Computed values

| formula | symmetry | case | method | remark | highest optical phonon frequency at Γ [cm⁻¹] | lab value |
|---|---|---|---|---|---|---|
| WMoSi | F$\bar{4}$3m, #216 | same cell size and shape as WRuSi | r²SCAN | without LO-TO splitting | 313 | - |
| CaAl$_{2}$S$_{4}$ | I$\bar{4}$, #82 | - | PBEsol | without LO-TO splitting | 464 | - |
| HfSnC$_{2}$ | P$\bar{4}$m2, #115 | - | AM05 | without LO-TO splitting | 672 | - |
| half-Heusler TiPtGe | F$\bar{4}$3m, #216 | external pressure of 12 GPa | PET-OMAD-S (machine-learned potential) | without LO-TO splitting | 281 | - |
| β-Sn | I41/amd | - | PET-OMAD-S (machine-learned potential) | without LO-TO splitting | 130 | highest zone-centre phonon = 125.1 cm⁻¹ (beta-Sn, body-centred tetragonal, 300 K, Raman scattering) |
| delafossite CuGaO$_{2}$ | - | (0001)-plane biaxial strain: +1% | PBEsol | without LO-TO splitting | 700 | unstrained CuGaO2 (rhombohedral delafossite, R-3m): highest zone-centre phonon = 729 cm⁻¹ (Raman spectroscopy) |
| LuTiNbO6 | R3 | - | HSE06 | without LO-TO splitting | 890 | - |
| anti-CdI2-type Ta$_{2}$C | - | external pressure of 6 GPa | PET-OMAD-S (machine-learned potential) | without LO-TO splitting | 679 | - |
| rock-salt TiC | Fm-3m | - | PBE | without LO-TO splitting | 517 | - |
| xenotime-type ScPO$_{4}$ | - | - | PBEsol | without LO-TO splitting | 1055 | - |
| ScCuSTe | Pmm2 | -3% uniaxial strain along [001], other dimensions held | r²SCAN | without LO-TO splitting | 385 | - |
| Tl$_{2}$InBr$_{2}$Cl | P$\bar{3}$m1, #164 | - | r2SCAN+rVV10 | without LO-TO splitting | 106 | - |